{"formula": "CsCuTiSe3", "sg": "Cmc21", "xc": "r2SCAN+rVV10", "energy of formation [eV/atom]": -1.17}
{"formula": "B2 LaIn", "xc": "r2SCAN", "energy of formation [eV/atom]": -0.64}
{"formula": "ZrWC", "sg": "Pm", "xc": "PET-MAD-S 1.6 (machine-learned potential)", "energy of formation [eV/atom]": 0.05}
{"formula": "Ba2Al6S11", "sg": "P1", "xc": "r2SCAN", "energy of formation [eV/atom]": -1.57}
{"formula": "BaPdGaGe2", "sg": "I4mm", "xc": "r2SCAN", "energy of formation [eV/atom]": -0.59}
{"formula": "monoclinic Ag2Te", "xc": "r2SCAN+rVV10", "energy of formation [eV/atom]": -0.08, "measured": "formation enthalpy = -37.3 kJ/mol"}
{"formula": "calcite-type FeBO3", "sg": "R-3c", "xc": "r2SCAN+rVV10", "energy of formation [eV/atom]": -2.16}
{"formula": "SrMgSn3", "sg": "I4mm", "xc": "r2SCAN", "energy of formation [eV/atom]": -0.30}